1. Cu3Zn4Al (C2/m): r²SCAN plasma frequency 7.72 eV, rms Fermi velocity 12.5 ×10⁵ m/s, resistivity times mean free path 10.7 ×10⁻¹⁶ Ω m², lowest plasma frequency 7.55 eV, highest plasma frequency 7.97 eV, resistivity times mean free path along best axis 10.4 ×10⁻¹⁶ Ω m²
2. ScNi2In (P63/mmc): r²SCAN reflectance (450 nm) 45 %, reflectance (550 nm) 39 %, reflectance (633 nm) 52 %, reflectance (650 nm) 54 %
3. ilmenite-type LiAsO3 (R-3), at 600 K: r²SCAN lattice thermal conductivity within one 100 nm grain (a) 9.0 W/(m K), lattice thermal conductivity within one 100 nm grain (b) 9.0 W/(m K), lattice thermal conductivity within one 100 nm grain (c) 2.7 W/(m K)
4. Fe<sub>2</sub>GeP (#14): r²SCAN resistivity times mean free path along worst axis 44.9 ×10⁻¹⁶ Ω m²
5. Ca<sub>3</sub>Ni<sub>8</sub>Pt (#166): r²SCAN net moment 0.27 μB/atom
6. CaZn<sub>3</sub>Al (#107): r2SCAN+rVV10 energy of formation -0.24 eV/atom
7. NiMn<sub>5</sub>O<sub>4</sub>(BO<sub>3</sub>)<sub>2</sub> (#26): r2SCAN+U hole mass (along b) 2.2 m_e, hole mass (along a) 8.9 m_e, hole mass (along c) 33 m_e
8. Sc<sub>2</sub>ZrAlN (#123): r²SCAN (remark: metallic, and in good metals electrons carry most of the heat) electronic thermal conductivity by Wiedemann Franz at 300 K 28 W/(m K), bulk over shear modulus 1.40, longitudinal sound speed 7.64 km/s, transverse sound speed 4.63 km/s, mean sound speed 5.11 km/s, Debye temperature 590 K, minimum lattice thermal conductivity 1.4 W/(m K)
9. CuSeO4 (C2/c): r²SCAN bulk modulus 25 GPa
10. Na<sub>2</sub>BeSiO<sub>4</sub> (#14), F<sub>O</sub> defect, site 4e at 0.06 0.24 0.38, in the growth that favours it most: r2SCAN with HSE06 band edges formation energy with Fermi level at valence band top (charge +1) -3.02 eV, formation energy with Fermi level at valence band top (charge -1) 8.07 eV
11. CsRb2UBr6 (P21/c): r2SCAN+U energy above hull 26 meV/atom, density 3.94 g/cm³
12. chalcopyrite ZnSnAs2 (I-42d), at 600 K: r2SCAN+rVV10 lattice thermal conductivity 7.8 W/(m K), isotopically pure lattice thermal conductivity 7.9 W/(m K), lattice thermal conductivity in 100 nm grains 4.0 W/(m K), lattice thermal diffusivity 4.8 mm²/s, isochoric heat capacity 1.63 MJ/(m³ K), heat capacity weighted anharmonic linewidth percent of frequency 2.6
13. Cu2SiTe3 (Cc), substitutional Tb on the Cu site, 4a site at x = 0, y = 0.09, z = 0, growth conditions giving the lowest defect formation energy: r2SCAN+rVV10 with HSE06 band edges (remark: further charges may be stable) formation energy with Fermi level in mid gap 2.69 eV
14. La2MgFeC (P4/mmm): r2SCAN + spin-orbit coupling orbital moments (spins along c, Fe) 0.047 μB
15. Hf4BN3 (Pm-3m): PET-OMAD-S (machine-learned potential) volume 11.9 Å³/atom
16. B3 BeTe (110)/tetragonal CuGaSe<sub>2</sub> (110) interface: HSE valence offset (film less substrate) 0.30 eV
17. Rb<sub>2</sub>PbZnF<sub>6</sub> (#225): GGA-PBEsol energy of formation -2.51 eV/atom
18. CaMgPtGa (#36): r²SCAN mean Bader charge (Ca) 1.36 e, mean Bader charge (Mg) 1.42 e, mean Bader charge (Pt) -2.32 e, mean Bader charge (Ga) -0.46 e
19. ScNiIn (#51): r²SCAN resistivity times mean free path along worst axis 31.3 ×10⁻¹⁶ Ω m²
20. Sr<sub>2</sub>InTaO<sub>6</sub> (#12): DD-r2SCANH+SOC calculated smallest direct gap 6.798 eV; vs expt.: Sr2InTaO6 (P21/c): band gap = 3.84 eV (powder, diffuse reflectance)
21. Ba4Ag2Au5 (P2/m): r²SCAN states at Fermi level with spin-orbit coupling 0.31 per eV per atom
22. SrLiZn<sub>2</sub>Ga (#44): HSE12+SOC density of states within about 0.2 eV of the Fermi level 0.428 states/eV per atom
23. ramsdellite MnO2 (Pnma), at 300 K: r2SCAN+U median speed (heat carriers along the worst direction) 2.8 km/s, median lifetime (heat carriers along the worst direction) 34 ps
24. SrMgSF<sub>2</sub> (#99): r²SCAN powder d 0.89 pm/V, largest d with pump and harmonic polarised alike 1.61 pm/V, Miller ratio 0.101 pm/V